Simulation summary

Task: estimate the DFT (r2SCAN) result for the Au 4f core level of eta-AuSn$_{4}$ (Ccce, orthorhombic) (reference: gold, in space group 225).
Answer: binding energy from the Fermi level 85.07 eV, binding energy shift 1.07 eV, initial state part of the shift 1.17 eV and screening part of the shift -0.09 eV

Q: What does DFT (r2SCAN) give for the magnesium sulfide MgS$_{2}$ (Pa-3, cubic)?
A: The distance to the next valence band is 0.00 eV.

Q: What does r2SCAN with spin–orbit coupling give for TlZnCrF6 (thallium zinc chromium fluoride) (P312)?
A: The magnetic anisotropy constant is 0.013 MJ/m³, the magnetic anisotropy energy is 0.012 meV per magnetic atom and the spin magnetisation is 0.24 T.

Task: estimate the DFT (r2SCAN) result for WNi2RhPt (P21/m).
Answer: states at the Fermi level per eV per atom of its element (W 5d) 0.61, states at the Fermi level per eV per atom of its element (Ni 3d) 0.54, states at the Fermi level per eV per atom of its element (Rh 4d) 0.97 and states at the Fermi level per eV per atom of its element (Pt 5d) 0.44

Task: estimate the r2SCAN+rVV10, harmonic result for the gallium bismuth antimonide Ga$_{15}$BiSb$_{16}$ (I-43m, cubic) (element: Bi).
Answer: root-mean-square displacement of Bi along one axis at 298 K by r2SCAN 0.130 Å

Task: estimate the r2SCAN+U result for the lithium copper ruthenium fluoride Li$_{2}$CuRuF$_{8}$ (Cmmm, orthorhombic).
Answer: field gradient Vzz (Li) 0.023 ×10²¹ V/m², field gradient's asymmetry (Li) 0.37, quadrupole coupling size (Li) 0.022 MHz, highest NQR line (Li) 0.011 MHz, field gradient Vzz (Cu) 20.7 ×10²¹ V/m² and field gradient's asymmetry (Cu) 0.25

Task: estimate the DFT (r2SCAN) result for La$_{2}$FeIn$_{8}$ intermetallic (P4/mmm, tetragonal).
Answer: net magnetic moment 0.0 μB/atom

Task: estimate the DFT (r2SCAN) result for CrMnNi$_{2}$ intermetallic (I-4m2, tetragonal).
Answer: volume 12 Å³/atom

Task: estimate the DFT (r2SCAN) result for Ta$_{6}$PdAu intermetallic (Pm-3, cubic).
Answer: field gradient Vzz (Ta) 10.3 ×10²¹ V/m², field gradient's asymmetry (Ta) 0.51, quadrupole coupling size (Ta) 791 MHz, highest NQR line (Ta) 165 MHz, field gradient Vzz (Pd) 0.00 ×10²¹ V/m² and field gradient Vzz (Au) 0.00 ×10²¹ V/m²

Q: What does r2SCAN+rVV10 give for TiN(001) on BeO(10−10) (wurtzite structure) (remark: this method failed a lab check: a work of adhesion's change between two substrates)?
A: The work of separation is 0.74 J/m², the work of adhesion (at most twice the metal's surface energy) is 0.74 J/m² and the contact angle is 126 degrees.

Task: estimate the TM result for W$_{2}$CoPt$_{4}$Cu intermetallic (P4/mmm, tetragonal).
Answer: net magnetic moment 0.4 μB/atom

Q: What does DFT (r2SCAN) give for the strontium iridium copper silicide SrIrCuSi$_{2}$ (I-4m2, tetragonal)?
A: The nearest neighbours (Cu–Si) is 2.40 Å, the nearest neighbours (Ir–Si) is 2.40 Å and the nearest neighbours (Sr–Si) is 3.22 Å.

Task: estimate the PET-MAD-S 1.6 (machine-learned potential) result for ordered Si$_{0.5}$Ge$_{0.5}$ (Amm2, orthorhombic) (+3% shear strain between [100] and [001]).
Answer: lowest optical phonon at the zone centre (negative if imaginary) 77.10 cm⁻¹

Task: estimate the r2SCAN+rVV10 result for a tetragonal YSi$_{2}$(001)/monoclinic TaAs$_{2}$(10-1) junction, coincidence cell 4.
Answer: work of separation 1.31 J/m², shortest distance across 2.25 Å and contact potential -0.475 eV

Q: What does DFT (r2SCAN) give for Ba$_{2}$Cu$_{6}$GaAl intermetallic (R-3m, rhombohedral)?
A: The reflectance (450 nm) is 46 %, the reflectance (550 nm) is 62 %, the reflectance (633 nm) is 66 % and the reflectance (650 nm) is 67 %.

Q: What does DFT (r2SCAN) give for K4HgF6 (R-3c)?
A: The electrons per atom (filled shells, K 3p) is 6.0, the band centre from the valence band top (filled shells, K 3p) is -10.75 eV, the electrons per atom (filled shells, Hg 5d) is 9.9, the band centre from the valence band top (filled shells, Hg 5d) is -3.94 eV, the electrons per atom (filled shells, F 2p) is 5.8 and the band centre from the valence band top (filled shells, F 2p) is -1.67 eV.

In experiments on unstrained ZnV2O6 (C2/m), the band gap is 2.09 eV (powder, diffuse reflectance).
Task: estimate the vdW-DF-cx result for brannerite-type ZnV$_{2}$O$_{6}$ (-1% uniaxial strain along [001]).
Answer: computed band gap 2.2 eV

Q: What does DFT (r2SCAN) give for MgTaPd2 (P4/mmm)?
A: The states at the Fermi level is 0.49 per eV per atom.

Task: estimate the r2SCANh result for the titanium tungsten oxide TiW$_{2}$O$_{8}$ (C2/c, monoclinic).
Answer: formation energy -2.5 eV/atom

Q: What does DFT (r2SCAN) give for Ba$_{8}$PdPt$_{4}$ intermetallic (Cm, monoclinic)?
A: The states at the Fermi level per eV per atom of its element (Ba 5d) is 0.54, the states at the Fermi level per eV per atom of its element (Pd 4d) is 0.059 and the states at the Fermi level per eV per atom of its element (Pt 5d) is 0.068.

Task: estimate the DFT (r2SCAN) result for the rubidium gadolinium tungsten oxide RbGdW$_{2}$O$_{8}$ (C2/c, monoclinic).
Answer: hole mass (at 13° from c) 3.2 m_e, hole mass (at 13° from the normal to the bc plane) 6.6 m_e and hole mass (along b) 32 m_e

Task: estimate the DFT-PBEsol result for Li$_{2}$Nb$_{2}$FeRuPb$_{2}$ (P-4m2, tetragonal) (2 + 2 superlattice) (remark: doubtful).
Answer: mean electron effective mass 0.43 m_e

Task: estimate the AM05 result for SrTiF5 (C2/c) (at 6 GPa).
Answer: net magnetic moment 0.1 μB/atom

Task: estimate the DFT (r2SCAN) result for Sr$_{2}$Pt$_{3}$Ga$_{4}$Al intermetallic (P-4m2, tetragonal).
Answer: electrons per atom (filled shells, Pt 5d) 9.1, band centre from the Fermi level (filled shells, Pt 5d) -3.49 eV, electrons per atom (filled shells, Ga 4s) 1.3, band centre from the Fermi level (filled shells, Ga 4s) -6.66 eV, electrons per atom (filled shells, Ga 4p) 2.3 and band centre from the Fermi level (filled shells, Ga 4p) -3.19 eV